First-principles data

Formula; Space group; Case; Method; Result; lab value
Al2 Co2 Fe1 Hf2 Ir1; P-4m2; -; r2SCAN + SOC; "magnetocrystalline anisotropy constant 0.12 MJ/m³; anisotropy energy E_ani 0.028 meV per magnetic atom"; -
Zr3Rh7Si4; C2/m; -; DFT-r2SCAN; "4d orbital population per Zr atom (occupied states) 2.9; Zr 4d-band center vs. EF (occupied states) -2.81 eV; 4d orbital population per Rh atom (occupied states) 8.3; Rh 4d-band center vs. EF (occupied states) -3.22 eV; 3p orbital population per Si atom (occupied states) 2.8; Si 3p-band center vs. EF (occupied states) -4.17 eV"; -
C5H9NO6P2S; P-1; -; r2SCAN+rVV10 shifted to the HSE06 gap; "direct absorption edge (α = 1 μm⁻¹) 4.89 eV; computed energy difference ΔE (absorption onset minus band gap) 0.06 eV; direct absorption edge (α = 10 μm⁻¹) 4.89 eV; absorption coefficient at 589 nm from direct transitions 0.00 per μm; limiting efficiency of a 0.5-micrometre-thick solar cell based on the direct absorption spectrum 0.0 %"; -
Al1 Cu6 Ga2; C2/m; -; DFT-r2SCAN; "ε2^inter(3 eV) 10; ε2^inter(5 eV) 7.8"; -
SrBr2·H2O; Pnma; -; DFT-r2SCAN; "density of states effective mass for electrons 0.33 mₑ; CB effective density of states at 300 K 4.7e+18 cm^-3; energy difference between the first and second conduction bands 0.33 eV; effective mass (holes) 1.9 mₑ; density of states effective mass of holes 2.3 mₑ; valence-band effective DOS at 300 K 8.5e+19 cm^-3"; -
film of cubic Fe(100) on cubic FeRh(100), fit 4; -; -; r2SCAN+rVV10; "work of interfacial separation 5.79 J/m2; minimum distance across the interface d_min 2.51 Å; ΔΦ (Fe relative to FeRh) 0.155 eV"; -
film of cubic ScAl3(100) on tetragonal HgCdTe2(001) [zincblende (100)]; -; -; r2SCAN+rVV10; "minimum distance across the interface d_min 2.70 Å; interface dipole (ID) -0.46 eV"; -
As2 Fe3; C2/m; -; DFT-r2SCAN; bulk modulus B 107 GPa; -
Al1 La1 Te2; Pm; -; DFT-HSE06; "computed Eg^dir 0.93 eV; computed band gap with SOC 0.57 eV; computed smallest same-k valence-to-conduction gap with SOC 0.86 eV"; -
Ta6FeGa2; P-62m; -; DFT-r2SCAN; formation energy from the elements -0.20 eV per atom; -
Au3 Ge1 In2; Cmc21; -; DFT-r2SCAN; "real part ε1 of the complex permittivity for 633 nm light -27; ε″(633 nm) 20"; -
Co1 O8 Te3 Zn1; C2; -; r2SCAN+U; cell volume per atom 14.7 A^3/atom; -
tetragonal TlSe; I4/mcm; at 300 K; r2SCAN+rVV10; "κph 0.56 W/mK; isotopically pure lattice thermal conductivity 0.56 W/mK; lattice thermal conductivity at a grain size of 100 nm 0.51 W/mK; thermal diffusivity α (lattice only) 0.39 mm²/s; constant-volume volumetric heat capacity ρc_v 1.44 MJ/(m³ K); heat-capacity-weighted anharmonic linewidth-to-frequency ratio in percent 7.1"; thermal conductivity 0.62 W/(m K) (295 K, less the electrons' part, lattice part)
Ga1 Ge2 Pd7; I4/mmm; -; DFT-r2SCAN; formation energy from the elements -0.49 eV per atom; -
film of hexagonal Sr(0001) on cubic La(111); -; -; r2SCAN+rVV10; "work of interfacial separation 1.31 J/m2; minimum distance across the interface d_min 3.71 Å; ΔΦ (Sr relative to La) -0.565 eV"; -
Dy3CuGeS7; P63; -; DFT-r2SCAN; "average atomic basin volume of dysprosium from Bader analysis 15.6 Å3; average atomic basin volume of copper from Bader analysis 12.8 Å3; average atomic basin volume of germanium from Bader analysis 11.7 Å3; average atomic basin volume of sulfur from Bader analysis 24.6 Å3"; -